CaMnSn (P4/nmm, Z = 2, diffraction) by measurement -> unit cell volume 150.8 Å³
GeTe (Fm-3m, 8 atoms per cell, diffraction) by measurement -> unit cell volume 217.3 Å³
La (β fcc, Fm-3m, 4 atoms per cell, phase stable above 330 C) by measurement -> unit cell volume 148.5 Å³
MnSm3GaS7 (P63, Z = 2) by measurement -> unit cell volume 504.9 Å³
ZnS (sphalerite, F-43m, 8 atoms per cell, synthetic) by measurement -> unit cell volume 158 Å³
Sr2MnSi2O7 (P-421m, Z = 2, 295 K, powder XRD) by measurement -> unit cell volume 341.1 Å³
ThPd3 (D0_24 (TiNi3 type), P63/mmc, Z = 4, X-ray powder diffraction) by measurement -> unit cell volume 291.7 Å³
EuNi10P6 (Cmce, 68 atoms per cell, diffraction) by measurement -> unit cell volume 916.5 Å³
GeMg2O4 (spinel, Fd-3m, 56 atoms per cell) by measurement -> unit cell volume 556.4 Å³
Os2Pr (C15 Cu2Mg type, Fd-3m, Z = 8) by measurement -> unit cell volume 450 Å³
HgF2 (fluorite type (C1), Fm-3m, Z = 4) by measurement -> unit cell volume 171 Å³
TlI3 (Pnma, 16 atoms per cell, diffraction cell quoted from ICSD 61349) by measurement -> unit cell volume 642 Å³
KGdS2 (R-3m, hexagonal axes, 12 atoms per cell, 303 K, diffraction) by measurement -> unit cell volume 314.4 Å³
C3H7O2N (P212121, 52 atoms per cell, 100 K, diffraction) by measurement -> unit cell volume 420.9 Å³
Cs2MnNiF6 (rhombohedral, R-3m, R-3m, hexagonal axes, 60 atoms per cell, neutron powder diffraction) by measurement -> unit cell volume 1001 Å³
ScFeO3 (alloy, R3c, hexagonal axes, Z = 6, synchrotron and neutron powder diffraction) by measurement -> unit cell volume 328.5 Å³
RbMnF4 (P21/c, Z = 4, 293 K, diffraction) by measurement -> unit cell volume 368 Å³
MnFe2Si (Fm-3m, 16 atoms per cell, polycrystal, 295 K, X-ray diffraction) by measurement -> unit cell volume 183.7 Å³
ThP (Fm-3m, 8 atoms per cell, diffraction) by measurement -> unit cell volume 197.5 Å³
FeSi2 (Cmce, 48 atoms per cell, polycrystal, 295 K, powder X-ray diffraction) by measurement -> unit cell volume 604 Å³
MgO (Fm-3m, 8 atoms per cell, 300 K, diffraction) by measurement -> unit cell volume 74.79 Å³
H8PtC2N2O3 (P212121, 64 atoms per cell, 298 K, diffraction) by measurement -> unit cell volume 578.7 Å³
LuAl7Au3 (R-3c, hexagonal axes, 66 atoms per cell, diffraction) by measurement -> unit cell volume 1156 Å³
K3NaCr2O8 (P-3m1, 14 atoms per cell, diffraction) by measurement -> unit cell volume 223.6 Å³
GaSb (zincblende, F-43m, Z = 4, 77 K) by measurement -> unit cell volume 226.4 Å³
C7H9O3 (P-1, Z = 2, 296 K, diffraction) by measurement -> unit cell volume 341.2 Å³
BaMnO3 (P63/mmc, Z = 2, diffraction) by measurement -> unit cell volume 135.4 Å³
Ti6Ni16Si7 (G phase, Mg6Mn23 type, Fm-3m, 116 atoms per cell) by measurement -> unit cell volume 1412 Å³
Cr3P (Fe3P type, I-4, 32 atoms per cell) by measurement -> unit cell volume 382.6 Å³
CuB(OH)4Cl (bandylite, P4/n, Z = 2) by measurement -> unit cell volume 209.2 Å³
GeBr2 (P21/c, Z = 8, diffraction) by measurement -> unit cell volume 731.7 Å³
YPd2Sn (Fm-3m, 16 atoms per cell, polycrystal, powder X-ray diffraction) by measurement -> unit cell volume 302.9 Å³